DFT results

r²SCAN predicts that YPt$_{7}$ [No. 225] has a cell volume per atom of 16.2 A^3/atom. r2SCAN-L predicts that WP (tungsten monophosphide) [No. 187] has a cell volume per atom of 14.6 A^3/atom. Experimentally, WP (Pnma) has a volume of 14.39 Å³/atom (diffraction). HSE06+D3(BJ) predicts that C$_{8}$H$_{6}$I$_{4}$ [No. 2] (at 6 GPa) has a cell volume per atom of 12.9 A^3/atom. r2SCAN+U gives CaNpZrO$_{6}$ [No. 163] a cell volume per atom of 14.5 A^3/atom. HSE gives Hf$_{6}$Zn$_{4}$InPb [No. 139] (+3% biaxial strain in the (001) plane) a cell volume per atom of 20.0 A^3/atom. PET-OMat-S (machine-learned potential) gives wolframite-type nickel(II) molybdate [No. 13] (at 5 GPa) a cell volume per atom of 10.6 A^3/atom. r2SCAN+rVV10 predicts that K3Bi3PuS8 [R-3m] has a cell volume per atom of 28.3 A^3/atom. r2SCAN+U gives LaCu$_{7}$O$_{12}$ [No. 204] a cell volume per atom of 9.8 A^3/atom.